DFT results

## V6W2Al (C2/m)
r2SCAN results
electrons per atom (filled shells, V 3d): 3.9
band centre from the Fermi level (filled shells, V 3d): -1.49 eV
electrons per atom (filled shells, W 5d): 5.1
band centre from the Fermi level (filled shells, W 5d): -2.33 eV
electrons per atom (filled shells, Al 3p): 2.6
band centre from the Fermi level (filled shells, Al 3p): -2.99 eV

## RbCa2Cl5 (Immm, no. 71)
PBEsol results
remark: doubtful
hole mass (harmonic mean over directions): 2.180 m_e

## amorphous Si–B–O–N (23 at.% Si, 18.8 at.% B, 26.2 at.% O and 32 at.% N)
r2SCAN+rVV10 results
remark: a learned potential made the glass
harmonic heat capacity (100 K): 0.215 J/(g K)
harmonic heat capacity (150 K): 0.372 J/(g K)
harmonic heat capacity (200 K): 0.518 J/(g K)
harmonic heat capacity (250 K): 0.648 J/(g K)
harmonic heat capacity (300 K): 0.761 J/(g K)
harmonic heat capacity (400 K): 0.941 J/(g K)

## I4/mmm Li2CN2(100) on Pnma Sr2Sn(001)
r2SCAN+rVV10 results
work of separation: 0.712 J/m²
shortest distance across: 2.53 Å
interface dipole: -0.404 eV

## Gd2Zr2O7 (Fd-3m)
r2SCAN results
shear modulus: 95.2 GPa
Young's modulus: 242 GPa
Poisson ratio: 0.27
density: 6.85 g/cm³
hydrostatic bulk modulus: 177 GPa
universal anisotropy index: 0.01
measured: shear modulus 80 GPa (powder), Young's modulus 205 GPa (powder), Poisson's ratio 0.276 (powder), bulk modulus 174 GPa (ultrasonic pulse-echo)

## ordered ZnTe0.5Se0.5 (I-42d, no. 122)
r2SCAN with spin–orbit coupling results
undoped conductivity over relaxation time (900 K): 0.00017 ×10¹⁸ per Ω m s

## AlP(111)A covered by Au(111)
r2SCAN+rVV10 results
shortest distance across: 2.35 Å
interface dipole: -0.128 eV

## MoCrCoIr (Pmmm, no. 47)
r2SCAN results
interband ε2 (0.5 eV): 61
interband ε2 (0.75 eV): 41
interband ε2 (1 eV): 37
interband ε2 (1.25 eV): 41
interband ε2 (1.5 eV): 50
interband ε2 (2 eV): 42

## Sr3GaP3 (Cmce, no. 64)
r2SCAN and r2SCAN+rVV10 results
highest polar longitudinal frequency: 338 cm-1

## K4CdAsP (R3m, no. 160)
r2SCAN results
net moment: 0.00 μB per atom

## Ba4Si3Br2 (P21/c, no. 14)
r2SCAN+rVV10 results
electrons per atom (filled shells, Ba 5p): 5.9
band centre from the valence band top (filled shells, Ba 5p): -14.08 eV
electrons per atom (filled shells, Si 3p): 3.6
band centre from the valence band top (filled shells, Si 3p): -2.01 eV
electrons per atom (filled shells, Br 4p): 5.8
band centre from the valence band top (filled shells, Br 4p): -4.92 eV

## CsMnInCl6 (P312, no. 149)
r2SCAN+U+rVV10 shifted to the HSE06 gap results
onset of direct absorption at 1 per μm: 5.40 eV
theoretical onset above band gap: 1.23 eV
onset of direct absorption at 10 per μm: 5.61 eV
direct absorption at 589 nm: 0.00 per μm
efficiency of an ideal solar cell 0.5 μm thick by direct absorption: 0.0 %